Crystal  Space group  Method  Remark  Result  lab value
VAu$_2$  No. 139  TPSS  not the ground state; doubtful: it includes the strain energy of another functional's geometry  formation enthalpy 0.0 eV per atom  -
CuAuNiSn$_2$  No. 156  PBEsol  -  K$_0$ 117 GPa  -
famatinite Cu3SbS4  I-42m  RPA@r²SCAN  -  formation enthalpy -0.4 eV per atom  formation enthalpy = -248 kJ/mol, or -0.321 eV/atom (powder, 298 K, EMF)
Cs$_2$SnSe$_3$  No. 12  r²SCAN and r²SCAN+rVV10  -  clamped-ion dielectric permittivity ε(∞) 4.01; ionic contribution to the dielectric constant 3.38; refraction index 2.00; double refraction 0.149; optical reflectivity at photon energies below E$_g$ 0.112; electronic part of the polarisability (α$_{el}$) 28.2 Å³ per formula unit  -